Calculated properties

| compound | space group | case | functional | theoretical E_gap [eV] | measured |
|---|---|---|---|---|---|
| AlGeTe3 | C2/m, monoclinic | - | r2SCAN+D4 | 1.39 | - |
| rock-salt SrTe | Fm-3m | - | DFT-PBE | 1.65 | smallest direct gap 3.6 eV (optical spectroscopy) |
| AlSb | - | P = 2 GPa | GW (G₀W₀@PBE) | 1.67 | AlSb (sphalerite, F-43m) at ambient pressure: band gap 1.58 eV (300 K, indirect) |
| ordered Mg0.5Zn0.5Be2N2 | R3m, rhombohedral | - | HSEsol | 3.28 | - |
| TaW2Mo | Pmmm | - | DFT (LDA) | 0.00 | - |
| KCrS | P4/nmm | - | DFT-HSE06 | 0.42 | - |
| CsGeIBr2 | P4/mmm, tetragonal | - | DFT-HSE06 | 0.68 | - |
| Li2In3 | P-3m1, trigonal | - | DFT-r2SCAN | 0.00 | - |